Reported measurements

YbIn (Pm-3m, Z = 1, diffraction) was studied experimentally, and its unit cell volume equals 55.2 Å³.
SmRu2Si2 (I4/mmm, 10 atoms per cell, diffraction) was studied experimentally, and its unit cell volume equals 168.1 Å³.
Sc7BCl12 (R-3, hexagonal axes, 60 atoms per cell, diffraction) was studied experimentally, and its unit cell volume equals 1305 Å³.
As measured, La3InN (Pm-3m, Z = 1, diffraction) is found to have a unit cell volume of 134.8 Å³.
As measured, Nd2AlO3N (tetragonal, I4mm, 14 atoms per cell) is found to have a unit cell volume of 171.6 Å³.
As measured, TiPt8 (I4/mmm, Z = 2, diffraction) is found to have a unit cell volume of 269.2 Å³.
As measured, H15RhN5Cl3 (Pnma, 96 atoms per cell, diffraction) is found to have a unit cell volume of 942 Å³.
As measured, ScP (Fm-3m, 8 atoms per cell, X-ray diffraction) is found to have a unit cell volume of 149.9 Å³.
As measured, Ba2CrNbO6 (P63/mmc, Z = 4, powder, Rietveld refinement) is found to have a unit cell volume of 535.8 Å³.
As measured, Na2MoO4 (Fd-3m, 56 atoms per cell, 298 K) is found to have a unit cell volume of 755.6 Å³.
Eu3B3N6 (trigonal, R-3c, hexagonal axes, 72 atoms per cell) was studied experimentally, and its unit cell volume equals 840 Å³.
As measured, HC2S2N2 (C2/c, Z = 8, 291 K, diffraction) is found to have a unit cell volume of 842.9 Å³.
As measured, Lu2Ge2O7 (P41212, Z = 4) is found to have a unit cell volume of 553.3 Å³.
As measured, InAs (F-43m, Z = 4, single crystal) is found to have a unit cell volume of 227 Å³.
BaCoO3 (BaNiO3 type, P63/mmc, Z = 2, X-ray diffraction) was studied experimentally, and its unit cell volume equals 131.1 Å³.
Fe3Pt (Pm-3m, 4 atoms per cell, diffraction) was studied experimentally, and its unit cell volume equals 57.96 Å³.
As measured, LiInO2 (tetragonal α-LiFeO2 structure, I41/amd, 16 atoms per cell) is found to have a unit cell volume of 172.3 Å³.
As measured, Ti3O5 (P2/c, 32 atoms per cell, 150 K, diffraction) is found to have a unit cell volume of 343.1 Å³.
Sc (P63/mmc, 2 atoms per cell) was studied experimentally, and its unit cell volume equals 50 Å³.
ZnTe (F-43m, Z = 4) was studied experimentally, and its unit cell volume equals 227.1 Å³.
As measured, LuRh4B4 (I41/acd, 72 atoms per cell) is found to have a unit cell volume of 822 Å³.
AgB6Cl6 (Pa-3, Z = 8, diffraction) was studied experimentally, and its unit cell volume equals 1899 Å³.
Nd2O3 (D5_3 (bixbyite type), Ia-3, Z = 16, diffraction) was studied experimentally, and its unit cell volume equals 1357 Å³.
Cu2Hg2SF6 (cubic, Fd-3m, Z = 8, polycrystal, 107 K) was studied experimentally, and its unit cell volume equals 1223 Å³.
As measured, TlAg3S2 (Pbcn, 24 atoms per cell, diffraction) is found to have a unit cell volume of 504.2 Å³.
C10H10Cl4N2Pt (C2/m, 54 atoms per cell, 173 K, diffraction) was studied experimentally, and its unit cell volume equals 633.8 Å³.
Th2Ni17 (Th2Ni17 type, P63/mmc, Z = 2) was studied experimentally, and its unit cell volume equals 495 Å³.
MnAs (NiAs type, P63/mmc, 4 atoms per cell, composition may deviate from nominal) was studied experimentally, and its unit cell volume equals 68.31 Å³.
As measured, BaLuFeCuO5 (P4mm, Z = 1, diffraction) is found to have a unit cell volume of 113.2 Å³.
As measured, FeSb (NiAs type, P63/mmc, 4 atoms per cell, composition may deviate from nominal) is found to have a unit cell volume of 73.23 Å³.
Na3Sb (α, hexagonal, P63/mmc, 8 atoms per cell) was studied experimentally, and its unit cell volume equals 236.4 Å³.
As measured, SrCrSi4O10 (P4/ncc, 64 atoms per cell, single crystal, single-crystal X-ray diffraction) is found to have a unit cell volume of 864 Å³.